Tc(SO4)2 (C2/c); HSE06; calculated least direct gap 3.72 eV
KNaGdNbO5 (P4/nmm); HSE06; calculated least direct gap 4.73 eV
Rb₂Ca(SeO₃)₂ (R3̄m, no. 166); HSE06; calculated least direct gap 5.95 eV; calculated band gap with spin-orbit coupling 5.88 eV
GdSeI (Pmmn, no. 59); HSE06; calculated least direct gap 3.11 eV; calculated band gap with spin-orbit coupling 2.89 eV
CaV₄O₁₀ (Pmm2, no. 25); HSE06; calculated least direct gap 1.69 eV
Fr₄KLiGa₂F₁₂ (R3̄m, no. 166); HSE06; calculated least direct gap 8.18 eV; calculated band gap with spin-orbit coupling 7.72 eV; calculated least direct gap with spin-orbit coupling 7.72 eV
thorium oxyselenide (ThOSe) (P4/nmm, no. 129); optB88-vdW; calculated least direct gap 0.89 eV; vs experiment: band gap = 1.65 eV (single crystal, single-crystal optical absorption)
AgAm₂Cl₈ (C2/m, no. 12); HSE06; calculated least direct gap 1.09 eV
cobalt manganite (CoMn₂O₄) (P1, no. 1); HSE06; calculated least direct gap 2.09 eV
Cs₂Ba₂NpO₆ (C2/m, no. 12); HSE06; calculated least direct gap 4.19 eV
YScCSe (P6₃mc, no. 186); HSE06; calculated least direct gap 1.22 eV; calculated band gap with spin-orbit coupling 0.25 eV; calculated least direct gap with spin-orbit coupling 1.22 eV
Rb2BeGeSe4 (Fddd); HSE06; calculated least direct gap 2.80 eV; calculated band gap with spin-orbit coupling 2.72 eV